First-principles data

| Crystal | Symmetry | Case | expt. | Functional | Remark | Result |
|---|---|---|---|---|---|---|
| orthorhombic RbAgH2Cl4 | I222 | - | - | GGA-PBEsol | - | minimum optical phonon frequency ω_min at the Γ point (imaginary modes negative) 22.60 cm⁻¹; mean electronic dielectric constant ε∞ 2.933; orientationally averaged refractive index in the long-wavelength limit 1.713 |
| Nb2V3Si | R-3m | - | - | r²SCAN | - | density of states at the Fermi energy 0.83 per eV per atom |
| tetragonal Hg2GeTe4 | I-4 | - | band gap = 0.4 eV (polycrystal, Goldsmid-Sharp estimate from the measured Seebeck maximum) | HSE | - | calculated direct band gap 0.79 eV |
| cubic Rb3GaH6 | Fm-3m | - | - | GGA-PBEsol | without LO-TO splitting | highest optical phonon frequency at Γ 1517 cm⁻¹ |
| W4PtCuAl10 | I4/mmm | - | - | GGA-PBEsol | - | N(E) within ~0.4 eV of EF 0.356 states/eV per atom; G_VRH 96.16 GPa; E_Hill 242.5 GPa; elastic tensor component C11 350.1 GPa; elastic tensor component C12 80.42 GPa; elastic tensor component C13 89.73 GPa |
| monoclinic Ag2Ti4O9 | C2/m | n-type carriers | - | r²SCAN+SOC | - | maximum power factor divided by relaxation time at 300 K 6.0 ×10¹⁰ W/(m K² s); maximum power factor divided by relaxation time at 600 K 7.4 ×10¹⁰ W/(m K² s); maximum power factor divided by relaxation time at 900 K 8.1 ×10¹⁰ W/(m K² s) |
| tetragonal Mg3Pt4Ga | I4/mmm | (114) facet | - | RPBE | - | DFT-RPBE OH adsorption energy -0.59 eV |
| monoclinic AgSnO(PO4) | C2/c | H interstitial, in equilibrium with the phases into which the crystal would decompose | - | r²SCAN with HSE06 band edges | further charges may be stable | defect formation energy at the valence band maximum (q = +1) -0.52 eV; defect formation energy at the valence band maximum (q = -1) 5.44 eV |
| orpiment (diarsenic trisulfide) | P21/c | H interstitial, in the growth that favours it most | - | r²SCAN+rVV10 with HSE06 band edges | - | formation energy with the Fermi level at midgap 1.29 eV |
| orthorhombic TiV2Mo | Immm | - | - | MACE-MPA-0 (machine-learned potential) | - | minimum optical phonon frequency ω_min at the Γ point (imaginary modes negative) 196.6 cm⁻¹ |
| Ir in place of Ti at the interface of C49-TiSi2(131) on Si(111) | - | 1.3×10¹⁴ per cm² | - | r²SCAN | another sort of site lies lower; an idealized interface; this method failed its lab check | E_seg (bulk C49-TiSi2 → interface) -2.44 eV; change in n-type Schottky barrier height (doped − undoped) -0.12 eV |
| cubic LiCa2MnH6 | Fm-3m | - | - | r²SCAN | - | principal EFG component Vzz at the Li site 0.00 ×10²¹ V/m²; principal EFG component Vzz at the Ca site 0.00 ×10²¹ V/m²; principal EFG component Vzz at the Mn site 0.00 ×10²¹ V/m²; principal EFG component Vzz at the H site 0.91 ×10²¹ V/m²; ηQ(H) 0.00; magnitude of the H quadrupole coupling constant 0.063 MHz |
| YRh6Ge4 | P-6m2 | - | - | r²SCAN | - | absorption cross section per unit volume of a small sphere in water from 400 to 700 nm 14 μm²/μm³; absorption cross section per unit volume of a small sphere in water from 700 to 1350 nm 4.5 μm²/μm³ |
| wolframite-type magnesium tungsten oxide | - | O self-interstitial | - | r²SCAN with HSE06 band edges | - | ZPL energy for hole capture by the -2 charge state 3.09 eV; E_rel (h⁺ capture at q = -2) 1.38 eV; mean energy of the phonons coupled to hole capture by a centre of charge -2 51 meV; lower bound to the Huang-Rhys S factor for hole capture at a centre in charge state -2 27.1; classical barrier for nonradiative hole capture in charge state -2 0.53 eV; peak emission energy Eem for hole capture at charge -2 (if radiative) 1.71 eV |
| hexagonal Na3Sb | P63/mmc | electrons | - | r²SCAN+SOC | - | maximum power factor divided by relaxation time at 300 K 1.4 ×10¹⁰ W/(m K² s); maximum power factor divided by relaxation time at 600 K 3.7 ×10¹⁰ W/(m K² s); maximum power factor divided by relaxation time at 900 K 11 ×10¹⁰ W/(m K² s) |
| TiAuNiGa | F-43m | on the lattice of TiPdNiGa | - | AM05 | - | magnetic moment 0.00 μ_B/atom |